Simulation summary

DFT-r2SCAN predicts that NbTcTi4 (C2/m) has a density of 6.37 g/cm³, a cohesive energy of 5.40 eV/atom and a states at Fermi level of 1.44 per eV per atom. PET-MAD-S 1.6 (machine-learned potential) predicts that the (11-20) face of hexagonal perovskite cesium magnesium chloride (14.9 Å thin film) has a surface energy of 0.2 J/m². r²SCAN+rVV10 gives S2Br2 (Aea2) a density of 2.70 g/cm³, an energy above competing phases of 61 meV/atom and a cohesive energy of 2.27 eV/atom. DFT-r2SCAN predicts that AuEu2HPd5 (Ima2) (remark: the magnetic order is undecided) has a net magnetic moment of 0.0 μB per atom. DFT-PBEsol gives the (101) face of dihafnium silicide (I4/mcm) (14.0 Å thin film) (remark: doubtful: it includes the strain energy of another functional's geometry) a surface energy of 2.4 J/m². r²SCAN+rVV10 gives SrBiO2I (P21/m) a density of 6.14 g/cm³, an energy above competing phases of 40 meV/atom and a cohesive energy of 4.35 eV/atom. PET-OMat-S (machine-learned potential) predicts that a 2D sheet of SSeSn (biaxially strained in plane by +0.75%) has an energy relative to the unstrained cell of 1.066 meV/atom and a mean in-plane stress, positive in tension of 0.550 N/m. DFT-PBE gives Cr4Ru3Pt9 (I4/mmm) a formation energy of -0.2 eV per atom. GFN1-xTB (tight binding) predicts that In6P3As2Sb (P-4m2) (remark: without LO-TO splitting) has a highest zone-center phonon frequency of 338 cm⁻¹. DFT-r2SCAN gives Co2IO6 (P312) a largest atomic moment of 2.59 μB, a magnetisation of 0.00 T and a lead of parallel spins over the best other order of -10 meV per magnetic atom. DFT-PBE gives NbTaTi2 (F-43m) a density of 8.66 g/cm³, a cohesive energy of 6.37 eV/atom and a states at Fermi level of 1.88 per eV per atom. BEEF-vdW predicts that rock salt scandium arsenide (Fm-3m) (compare: elements) has a formation energy in BEEF-vdW of -1.346 eV per atom and a spread of the formation energy over BEEF-vdW's ensemble of 0.193 eV per atom. Experimentally, it has a formation enthalpy of -268 kJ/mol (298 K). r²SCAN+rVV10 gives K2CaSiTe4 (I-42m) a change of the mean refractive index with pressure of 56.16 10⁻³ per GPa, a largest acousto-optic figure of merit for longitudinal sound of 160.4 10⁻¹⁵ s³/kg and a largest Brillouin figure n⁷p²/ρv of 1513.7 10⁻⁹ m² s/kg. DFT-r2SCAN predicts that C4ScTa3 (Pm-3m) has a bulk modulus of 302 GPa. DFT-r2SCAN gives L12 Ag3Mg (-0.8% (001) biaxial strain) a volume of 17 Å³ per atom. Experiment gives unstrained Ag3Mg (Pm-3m) a volume of 17.34 Å³/atom (diffraction). vdW-DF-cx predicts that IrMoTaW (F-43m) has a volume of 16 Å³ per atom. SevenNet-l3i5 (machine-learned potential) predicts that BiGaO3 (Imma) has a shear modulus (Hill average) of 57.19 GPa, a Young's modulus (Hill average) of 152.1 GPa, an energy relative to the Pm-3m structure of -146.1 meV/atom, a Poisson's ratio (Hill average) of 0.330, a longitudinal speed of sound in a polycrystal of 5.007 km/s and a transverse speed of sound in a polycrystal of 2.524 km/s. Boltzmann equation in PET-MAD, on a structure that the potential relaxed and DFT didn't predicts that F2I2Zr (I4/mmm) (temperature: 300) has a share of the lattice thermal conductivity that is tunnelling between modes at 300 K by the Boltzmann equation in a learned potential of 3 %, a share of the heat-carrying phonons' scattering that is by four-phonon collisions at 300 K by the Boltzmann equation in a learned potential of 20 % and a free path beyond which half of the heat is carried at 300 K by the Boltzmann equation in a learned potential of 11.7 nm. r²SCAN+U+rVV10 gives Br6TcV (P-31m) a formation energy of -0.8 eV per atom. DFT-PBE gives AgAl2Cu (P3m1) a mean Fermi velocity of 8.624 10⁵ m/s. DFT-HSE06 gives Cs2HfSe2S (Cmcm) a theoretical least direct gap of 2.52 eV. DFT-HSE06 predicts that F5Hg3RhSe2 (Cm) has a theoretical least direct gap of 2.66 eV. DFT-r2SCAN predicts that C2TiV2 (R-3m) has a density of 5.46 g/cm³, an energy above competing phases of 8 meV/atom, a cohesive energy of 6.59 eV/atom and a states at Fermi level of 0.29 per eV per atom. DFT-r2SCAN gives SrNi2Ge (P63/mmc) a mean absorption of a small sphere in water from 700 to 1350 nm of 6.8 μm² per μm³ and a mean absorption of a small sphere in water from 400 to 700 nm of 28.0 μm² per μm³.